Calculated properties

NbEuNaRbO₅ (P4/nmm) by r²SCAN → density 5.33 g/cm³, energy above competing phases -36 meV/atom, cohesive energy 5.49 eV/atom
GaIn₂Al₃P₃As₃ (Cm) by GGA-PBEsol → volume 23.1 Å³ per atom
Mg3ZnO4 (Pm-3m) by GGA-PBEsol → transverse speed of sound in a polycrystal 5.008 km/s, elastic Debye temperature 781.0 K
KRbS (Pnma) by r²SCAN → density 2.67 g/cm³, energy above competing phases -8 meV/atom, cohesive energy 2.76 eV/atom
AgTlOF₂ (Cmcm) by HSE → calculated least direct gap 0.80 eV
hexagonal rubidium antimonide (P6₃/mmc) by HSE → calculated least direct gap 0.70 eV, density 3.16 g/cm³ [measured: Rb3Sb (cubic): density 3.64 g/cm³ (X-ray density); Rb3Sb (β, Fm-3m): band gap 1.0 eV]
LiCaAlF6 (P312) by r²SCANh → net magnetic moment 0.00 μB per atom
Y2SnTe (P4/mmm) by r²SCAN → density 5.90 g/cm³, energy above competing phases 21 meV/atom, cohesive energy 4.70 eV/atom, states at Fermi level 0.24 per eV per atom
Al2SnAs2 (Pnma) by HSE06+D3 → calculated least direct gap 0.63 eV, density 4.42 g/cm³, energy above competing phases 100 meV/atom
Cr3Si-type Nb₃Sb by GGA-PBE → volume 18.7 Å³ per atom [measured: volume 18.24 Å³/atom (diffraction)]
InBPSb (R3m) by PET-MAD-S 1.6 (machine-learned potential) → formation energy 0.01 eV per atom
Al₃CuNi (P3m1) by PW91 → density of states within about 0.2 eV of the Fermi level 0.201 states/eV per atom
FeI3 (P-31m) by r²SCAN+rVV10 → largest atomic moment 3.81 μB, magnetisation 0.00 T, lead of parallel spins over the best other order -21 meV per magnetic atom
AuRbBr₃ (C2/m) by r²SCAN+rVV10 → lowest optical vibration at Γ 32 cm⁻¹, highest vibration at Γ, with the longitudinal shift 242 cm⁻¹, mean frequency of the polar vibrations 53 cm⁻¹
NiRb₃O₃ (P4₂nm) by r²SCAN → calculated band gap 0.63 eV
PbTlPt₃Na (P6₃/mmc) by r²SCAN+rVV10 → net magnetic moment 0.00 μB per atom
CuCo₆Fe (Fm3̄m) by r²SCAN → net magnetic moment 1.73 μB per atom
beta-lithium orthovanadate by HSE → calculated band gap 5.71 eV [measured: optical gap 3.87 eV (single crystal, UV-visible transmission edge)]
Lu₂GeMoO₈ (I4̄) by HSE → calculated band gap 3.84 eV
ScGaN₂ (P3m1) by GGA-PBEsol → shear modulus (Hill average) 58.15 GPa, Young's modulus (Hill average) 155.3 GPa, elastic constant C11 259.6 GPa, elastic constant C12 121.2 GPa, elastic constant C13 119.5 GPa
In₄CdNiLu (P4/mmm) by r²SCAN → calculated band gap 0.00 eV
VTi₂CN₂ (I4mm), with the lattice vectors of Ti₂HfCN₂ by DFT-LDA → calculated band gap 0.00 eV
CoFe₃ (P4/mmm), transition: Curie by GGA-PBE → energy of disordered spins above the order 256 meV per spin, share of their size that disordered spins keep 81 %, change of pressure as the spins disorder -4.2 GPa
lanthanum lutetium oxide (P6̄m2) by GGA-PBEsol → elastic constant C13 53.06 GPa, elastic constant C33 334.3 GPa, elastic constant C44 31.92 GPa, Poisson's ratio (Hill average) 0.340, longitudinal speed of sound in a polycrystal 5.152 km/s, transverse speed of sound in a polycrystal 2.534 km/s
manganese nickel nitride (P4/nmm) by r²SCAN+rVV10 → net magnetic moment 0.00 μB per atom
BeBF₅ (Cc) by r²SCAN, of the electrons alone, at long wavelengths → birefringence 0.010, refractive index 1.346
Sr2CrRuO6 (I4/m), double counting: following, kelvin: 600 by PBEsol+DMFT at 600 K, paramagnetic → gap of the paramagnet by DMFT 1.1 eV, paramagnet's largest lasting local moment along one axis by DMFT 2.8 μB, largest instantaneous local moment along one axis by DMFT 3.02 μB
Zn₂SrAs₂ (P3̄m1), start: HSE06 by GW (G0W0@HSE06) → calculated band gap 1.56 eV
TiCoF₆ (R3̄) by r²SCAN+U → swelling on filling with Li 1.0 %, mean voltage on filling with Li 2.60 V, mean binding energy of Li in the voids 2.60 eV per atom, Li atoms taken up per formula unit 1, energy above rivals once filled with Li 47 meV per atom
Na2CdSnO4 (P2/m) by r²SCAN, with polar phonons by Feynman's polaron → mass of the electrons' large polaron 0.434 mₑ
PtNa₂P (Cmcm) by r²SCAN+rVV10 → width of the hyperbolic range of photon energy 0.14 eV, chroma C* 6, lightness L* 62, redness a* 6, yellowness b* 3, least plasma energy over polarisations 1.42 eV
lithium strontium germanate (Pc) by HSE → volume 13.8 Å³ per atom